Simulation summary

With DFT-PBE, we obtain for La$_{4}$Sb$_{3}$P (Pm$\bar{3}$m, No. 221) a cell volume per atom of 33.4 Å3/atom.

With DFT-r2SCAN, we obtain for Li$_{8}$Pd$_{5}$H$_{6}$ (I4/mmm, No. 139) a cell volume per atom of 10.3 Å3/atom.

With DFT-r2SCAN, we obtain for RbAu(IO$_{3}$)$_{4}$ (C2, No. 5) a cell volume per atom of 16.7 Å3/atom. In experiments on it, the volume is 16.34 Å³/atom (293 K, diffraction).

With DFT-r2SCAN, we obtain for BaSn$_{2}$P$_{2}$ (R$\bar{3}$m, No. 166) a cell volume per atom of 27.9 Å3/atom.

With MACE-MPA-0 (machine-learned potential), we obtain for Hg$_{2}$S (Pn$\bar{3}$m, No. 224) a cell volume per atom of 41.0 Å3/atom.

With DFT-r2SCAN, we obtain for Nb5Si3 (I4/mcm) a cell volume per atom of 16.1 Å3/atom. In experiments on Nb5Si3 (I4/mcm), the volume is 15.91 Å³/atom (diffraction).

Calculations on TlBiTi$_{2}$O$_{6}$ (R3m, No. 160) with DFT-r2SCAN yield a cell volume per atom of 13.0 Å3/atom.

Calculations on Li2NiF4 (Cmmm) with r2SCAN+U yield a cell volume per atom of 10.1 Å3/atom.

With DFT-PBEsol, we obtain for Ni$_{2}$RhAl$_{3}$ (P4/mmm, No. 123) a cell volume per atom of 12.2 Å3/atom.

With r2SCAN+rVV10, we obtain for (C3H9S)2(B12H12) (R-3) a cell volume per atom of 11.6 Å3/atom.

Calculations on Pt2PbBi (P-6m2) with DFT-r2SCAN yield a cell volume per atom of 22.7 Å3/atom.

Calculations on KLiSe (P4/nmm, No. 129) (+1.5% (110) biaxial strain) with AM05 yield a cell volume per atom of 25.0 Å3/atom. In experiments on unstrained KLiSe (P4/nmm), the volume is 24.62 Å³/atom (diffraction).

Calculations on BaCuGe (P6$_{3}$/mmc, No. 194) with DFT-PBE yield a cell volume per atom of 26.4 Å3/atom.

Calculations on Li2Ba4Bi3 (I4/mmm) with DFT-r2SCAN yield a cell volume per atom of 36.8 Å3/atom.

With DFT-r2SCAN, we obtain for La$_{2}$MgZn$_{2}$ (P4/mbm, No. 127) a cell volume per atom of 27.0 Å3/atom.

Calculations on Ti$_{3}$CdC (Pm$\bar{3}$m, No. 221) with DFT-PBE yield a cell volume per atom of 15.2 Å3/atom.